Computed values

Within r2SCAN+SOC, La4Ru4Si3Ge in I4mm is found to have a DOS within ~0.4 eV of E_F of 0.658 states/eV per atom.

Within GGA-PBEsol, hexagonal AgPtB in P-6m2 ((2+2) SL) is found to have a DOS within ~0.4 eV of E_F of 0.305 states/eV per atom and a maximum zone-centre phonon frequency ω_max of the modelled cell of 505.4 1/cm.

A neutral Sc-on-Zn antisite (site 4 of 4) in Mg3ScZn8 in P3m1 (36-atom cell) was studied in r²SCAN, where its DOS within ~0.4 eV of E_F equals 0.355 states/eV per atom.

cubic Fe13Ge3 in Pm-3m was studied in HSE, where its DOS within ~0.4 eV of E_F equals 0.345 states/eV per atom, its spin polarization ratio near the Fermi energy equals -30.80 % and its max. atomic spin moment m_s equals 3.079 μ_B.

Within AM05, trigonal Pt2Ge in P31m is found to have a DOS within ~0.4 eV of E_F of 0.215 states/eV per atom.

trigonal Nb6SnS8 in P-3 was studied in GGA-PBEsol, where its DOS within ~0.4 eV of E_F equals 0.343 states/eV per atom.

hexagonal PdRu in P-6m2 ((3+3) SL) was studied in GGA-PBEsol, where its DOS within ~0.4 eV of E_F equals 1.086 states/eV per atom.

Within r²SCAN, triclinic VMo3B4 in P-1 is found to have a DOS within ~0.4 eV of E_F of 0.480 states/eV per atom and an energy per atom referenced to the Pm atomic arrangement of 5.863 meV per atom.

CaFe4Al8 in C2/m was studied in HSE, where its DOS within ~0.4 eV of E_F equals 0.288 states/eV per atom, its spin polarization ratio near the Fermi energy equals -23.25 % and its max. atomic spin moment m_s equals 2.588 μ_B. Experiment gives CaFe4Al8 (I4/mmm) an ordered moment of 0.714 μB (for Fe, 4 K, neutron powder diffraction).

Sr3Sc2TiO9 in P-3m1 was studied in GGA-PBEsol, where its DOS within ~0.4 eV of E_F equals 0.669 states/eV per atom.

Bi substituting for As (next to 3 Pd and 6 Zr) in ZrPdAs in P31m (1 in 9) was studied in HSE03 (remark: doubtful: the average over energy may be far from the value at the Fermi level itself, and can even change the other way), where its DOS within ~0.4 eV of E_F equals 0.528 states/eV per atom.

Within GGA-PBEsol, orthorhombic Fe5Co6In in Immm (+1.6% (001) biaxial strain) is found to have a DOS within ~0.4 eV of E_F of 0.819 states/eV per atom, a spin polarization ratio near the Fermi energy of -57.59 %, a max. atomic spin moment m_s of 2.828 μ_B, a total energy per atom referenced to zero strain of 6.403 meV per atom and an average in-plane stress (tensile positive) of 5.408 GPa.